Simulation summary

Mg₅Pt₂Sn (R3̄m) by DFT (r2SCAN) -> heat of formation -0.49 eV per atom
Cs₄HF₃ (Pm3̄m) by DFT (PBEsol) -> longitudinal acoustic velocity (polycrystalline average) 2.779 km/s, transverse wave speed c_T in a polycrystalline solid 1.506 km/s, Debye characteristic temperature from elastic data 166.7 K
SrIrBe (Imma) by DFT (r2SCAN) -> calculated density 9.03 g/cm3, cohesive energy (E_coh) 4.29 eV per atom, DOS at E_F 0.55 per eV per atom
Na₅InS₄ (I222) by DFT (r2SCAN) -> heat of formation -1.19 eV per atom
Sc₅Ni₂Si (I4/mcm), nonmagnetic calculation by DFT (PBE) -> volume per atom 18.7 Å3/atom
IrRhNiAl₃ (P4mm) by DFT (PBEsol) (remark: doubtful) -> ħω_p,c 4.518 eV, ρλ along the c-axis 10.74 10⁻¹⁶ Ω m²
zincblende InP (F4̄3m), +0.75% uniaxial strain parallel to [110] by DFT (r2SCAN) -> orientationally averaged effective hole mass (harmonic average) 0.164 mₑ, energy relative to the unstrained structure 0.404 meV/atom, stress along the uniaxial loading direction (positive for tension) 0.686 GPa [experimental value: unstrained InP (zincblende, F-43m): hole mass = 0.6 m_e]
wurtzite ZnO (P63mc), at 8 GPa by PBE+D3(BJ) -> average electron effective mass 0.16 mₑ [experimental value: ZnO (P63mc) at ambient pressure: electron mass = 0.24 mₑ]
LiBaP (P6̄m2) by r2SCAN, of the electrons alone -> n 2.770, birefringence δ 0.395
NaAsF6 (R-3) by PBE0 -> volume per atom 15.5 Å3/atom
rocksalt NaCl (Fm3̄m) by GW (G0W0 from PBE) -> theoretical bandgap 8.02 eV [experimental value: band gap = 8.4 eV (rocksalt, 80 K, direct, Γ15(3/2)-Γ1 interband threshold, optical absorption)]
LuAuGe (P6₃mc), (0001) biaxial strain, ε_∥ = +4.5%, ε_⊥ = 0 by DFT (PBE) -> N(E) within ~0.2 eV of E_F 0.155 states/eV per atom
Li₃EuSb₂ (P3̄m1) by r2SCAN+rVV10 -> shear modulus of elasticity 22 GPa, modulus of elasticity in tension 55 GPa
GdPt2Si2 (I4/mmm) by DFT (r2SCAN) -> theoretical bandgap 0.00 eV
CaCdF₄ (P4/mmm), (100) biaxial strain, ε_∥ = +1.6%, ε_⊥ = 0 by MS2 -> orientationally averaged effective hole mass (harmonic average) 2.071 mₑ
Cd(SeCN)₂ (C2/m) by hybrid DFT (HSE06) -> theoretical bandgap 3.70 eV
ordered Cs₀.₅Rb₀.₅Cl (Pmma) by DD-r2SCANH with spin-orbit coupling -> theoretical bandgap 8.55 eV
ScPS (Cmce) by DFT (r2SCAN) -> net magnetic moment μ 0.00 μB per atom
K₆O(CO₃)₂ (R3̄) by DFT (r2SCAN) -> calculated density 2.37 g/cm3, E_compound − E_competing phases 44 meV/atom, cohesive energy (E_coh) 4.40 eV per atom
BaAu₂O₄ (I4₁/a) by DFT (r2SCAN) -> calculated density 9.19 g/cm3, E_compound − E_competing phases -227 meV/atom, cohesive energy (E_coh) 4.11 eV per atom
PbTeBr₆ (R3̄) by DFT (r2SCAN) -> volume per atom 34.5 Å3/atom
PdPtGa (Pnma) by DFT (r2SCAN) -> heat of formation -0.64 eV per atom
Sr₂NbO₄ (I4/mmm) by r2SCAN+rVV10, for the best-conducting or the mean polarisation -> lowest plasmon energy for the most conductive or the average polarisation 1.73 eV
Sc₅NiPb₃ (P6₃/mcm) by DFT (r2SCAN) -> heat of formation -0.56 eV per atom